Americium
Ionization potential: 5.97 eV

Holmium
Ionization potential: 6.02 eV

Arsenic
Ionization potential: 9.79 eV

Krypton
Ionization potential: 14.00 eV

Selenium
Ionization potential: 9.75 eV

Gold
Ionization potential: 9.23 eV

Rhodium
Ionization potential: 7.46 eV

Es
Ionization potential: 6.37 eV

Tungsten
Ionization potential: 7.86 eV

Thulium
Ionization potential: 6.18 eV